DFT results

Q: What does r²SCAN give for Mg4TiRh5 (P4/mmm)?
A: The electrons per atom (filled shells, Ti 3d) is 2.7, the band centre from the Fermi level (filled shells, Ti 3d) is -2.81 eV, the electrons per atom (filled shells, Rh 4d) is 8.7 and the band centre from the Fermi level (filled shells, Rh 4d) is -2.18 eV.

Task: estimate the r²SCAN result for Ba2MnPt3Sn4 (P-4m2).
Answer: magnetisation 0.18 T and spin polarisation at Fermi level 5 %

Q: What does r²SCAN give for BaAl2Si2 (Cmcm)?
A: The reflectance (450 nm) is 56 %, the reflectance (550 nm) is 50 %, the reflectance (633 nm) is 52 % and the reflectance (650 nm) is 51 %.

Q: What does r2SCAN with HSE06 band edges give for a Co_Zr center in tetragonal ZrO2 (remark: further charges may be stable)?
A: The transition level above valence band (-2/-3) is 5.70 eV.

Task: estimate the r2SCAN+rVV10 result for VSi-terminated V3Si(001) covered by TiAl(101).
Answer: work of separation 4.12 J/m², work of adhesion (at most twice the metal's surface energy) 4.09 J/m², contact angle 0 degrees and spacing 2.17 Å

Task: estimate the r2SCAN+U result for rhombohedral Fe3B7O13Cl.
Answer: vibrational free energy (50 K) 114 meV/atom, vibrational free energy (100 K) 113 meV/atom, vibrational free energy (200 K) 108 meV/atom, vibrational free energy (298 K) 99 meV/atom, vibrational free energy (600 K) 43 meV/atom and vibrational free energy (1000 K) -79 meV/atom

Q: What does r2SCAN+rVV10 give for Li2Mg2Sb2H (P-42m) (treated as non-magnetic)?
A: The calculated least direct gap is 1.47 eV.

Task: estimate the r²SCAN result for SrLa7Cu4Sn4O24 (Pm).
Answer: mean Bader charge (Sr) 1.62 e, mean Bader charge (La) 2.16 e, mean Bader charge (Cu) 1.21 e, mean Bader charge (Sn) 2.55 e and mean Bader charge (O) -1.33 e

Q: What does vdW-DF3-opt2 give for NbSe5 (Cmcm)?
A: The formation energy is -0.43 eV/atom.

Task: estimate the r²SCAN result for TaCrNi6 (Pmm2).
Answer: shear modulus 87.8 GPa, Young's modulus 232 GPa, Poisson ratio 0.32, density 10.6 g/cm³, hydrostatic bulk modulus 218 GPa and universal anisotropy index 0.32

Task: estimate the r²SCAN result for TiTa3Nb4 (P4/mmm).
Answer: states at the Fermi level per eV per atom of its element (Ti 3d) 1.69, states at the Fermi level per eV per atom of its element (Ta 5d) 1.10 and states at the Fermi level per eV per atom of its element (Nb 4d) 1.25

Q: What does r²SCAN give for SiP2O7 (C2/c)?
A: The volume is 10.5 Å³/atom.
Measurements on SiP2O7 (P21/c) find a volume of 10.88 Å³/atom (diffraction).

Task: estimate the HSE result for InAl6Sb3As4 (C2/m).
Answer: calculated band gap 0.00 eV

Task: estimate the r2SCAN+U result for FrZnNiF6 (Imma).
Answer: field gradient Vzz (Fr) -6.64 ×10²¹ V/m², field gradient's asymmetry (Fr) 0.27, field gradient Vzz (Zn) -4.56 ×10²¹ V/m², field gradient's asymmetry (Zn) 0.17, quadrupole coupling size (Zn) 13.4 MHz and highest NQR line (Zn) 4.01 MHz

Task: estimate the r2SCAN+rVV10 result for AgZn3ScSe5 (R3m).
Answer: volume 22.4 Å³/atom

Q: What does GW (G0W0 from r2SCAN) give for orthorhombic BaSi2 (-1.6% (010) biaxial strain)?
A: The calculated smallest direct gap is 1.422 eV.
When BaSi2 (Pnma) is measured, the smallest direct gap is 1.39 eV (film, 500 nm, 295 K, direct absorption edge from photocurrent spectrum).

Task: estimate the r2SCAN+U and HSE06 result for Ca3Mn2O8 (R-3m) (remark: has imaginary modes).
Answer: electronic permittivity 3.89, refractive index 1.97, birefringence 0.016, reflectance below the gap 0.107, electronic polarisability 18.8 Å³ per formula unit and highest polar longitudinal frequency 979 cm-1

Q: What does r2SCAN and r2SCAN+rVV10 give for GaAlSb2 (R3m)?
A: The electronic permittivity is 12.5, the ionic permittivity is 1.23, the refractive index is 3.54, the birefringence is 0.039, the reflectance below the gap is 0.313 and the electronic polarisability is 21.8 Å³ per formula unit.

Q: What does r2SCAN+rVV10 with HSE06 band edges give for a NbAs(101) [I41md] contact on B6P(01-12) [R-3m] (remark: this method failed a lab check: a barrier's change between two metals on one substrate)?
A: The electron barrier is 1.02 eV and the hole barrier is 2.18 eV.

Task: estimate the PET-OMAD-S (machine-learned potential) result for Ba4SiGe (R-3m) (remark: without LO-TO splitting).
Answer: highest zone-center phonon 170 cm-1

Task: estimate the r2SCAN with spin–orbit coupling result for mobile electrons in SrO2 (C2/c).
Answer: highest power factor over relaxation time (300 K) 10 ×10¹⁰ W/(m K² s), highest power factor over relaxation time (600 K) 26 ×10¹⁰ W/(m K² s) and highest power factor over relaxation time (900 K) 44 ×10¹⁰ W/(m K² s)

Q: What does r²SCAN give for an excess electron self-trapped as a small polaron in yavapaiite-type BaGe(PO4)2?
A: The trapping energy is 1.20 eV, the level below conduction band is 3.15 eV, the distortion energy is 1.95 eV and the hopping barrier is 0.68 eV.

Q: What does GGA-PBEsol give for Ti3Mn4Cr (Im-3m)?
A: The magnetic moment is 0.11 μB/atom.

Task: estimate the r2SCAN+rVV10 result for Fm-3m Al(110) on R3c Ag3AsS3(11-20).
Answer: shortest distance across 2.31 Å and interface dipole -0.586 eV